CaCN2 (R-3m): theory against experiment

Lattice constant a. Calculations give 3.657 Å with DFT (PBEsol), 3.722 Å with DFT (PBE) and 3.689 Å with r2SCAN meta-GGA. Experiment gives 3.68 Å (F5_1 type), 3.701 Å (diffraction) and 3.67 Å (CsCl2I type).

Formation energy. Calculations give -0.929 eV/atom with DFT (PBE), -0.899 eV/atom with HSE06 hybrid DFT, -0.909 eV/atom with RPA@r²SCAN, -0.957 eV/atom with PET-OMAD-S (machine-learned potential), -0.958 eV/atom with SevenNet-l3i5 (machine-learned potential), -0.873 eV/atom with AM05, -1.185 eV/atom with DFT-LDA, -1.025 eV/atom with r2SCAN meta-GGA, -1.077 eV/atom with PET-MAD-S 1.6 (machine-learned potential), -0.954 eV/atom with DFT (PBEsol), -1.022 eV/atom with r²SCANh, -0.91 eV/atom with the RPA on formation and cohesion (on r²SCAN's orbitals), -1.057 eV/atom with r²SCAN+rVV10 and -0.989 eV/atom with MACE-MPA-0 (machine-learned potential). Measurements give -84 kcal/mol, or -0.911 eV/atom (formation enthalpy, 298 K) and -83.8 kcal/mol, or -0.908 eV/atom (formation enthalpy, 298 K).

Heat capacity at 300 K. Calculations give 68.4 J/(K mol CaCN2) with first-order quasi-harmonic phonons in HSE06 (with r²SCAN's k-mesh correction), 69.36 J/(K mol CaCN2) with PET-OMAD-S (machine-learned potential), 68.92 J/(K mol CaCN2) with DFT (PBEsol), 69.2 J/(K mol CaCN2) with PBEsol, quasi-harmonic to first order, at constant pressure, with the electrons' part, if any, 68.2 J/(K mol CaCN2) with r2SCAN meta-GGA and 67.92 J/(K mol CaCN2) with DFT-LDA. Measurements give 83.2 J/(mol K) (heat capacity, F5_1, 298 K) and 83.24 J/(mol K) (heat capacity, 298.15 K).

Entropy at 300 K. Calculations give 73 J/(K mol CaCN2) with PET-OMAD-S (machine-learned potential), 71.12 J/(K mol CaCN2) with DFT (PBEsol), 69.4 J/(K mol CaCN2) with r2SCAN meta-GGA and 68.6 J/(K mol CaCN2) with DFT-LDA. In the lab it is 81.6 J/(mol K) (standard entropy, F5_1, 298 K).

Density. Calculations give 2.28 g/cm³ with HSE06 hybrid DFT, 2.32 g/cm³ with r²SCAN+rVV10, 2.237 g/cm³ with DFT (PBE), 2.32 g/cm³ with optB86b-vdW, 2.31 g/cm³ with rev-vdW-DF2, 2.3 g/cm³ with r2SCAN meta-GGA, 2.332 g/cm³ with DFT (PBEsol) and 2.3 g/cm³ with r²SCANh. In the lab it is 2.29 g/cm³ (trigonal, 293 K) and 2.3 g/cm³ (given as specific gravity).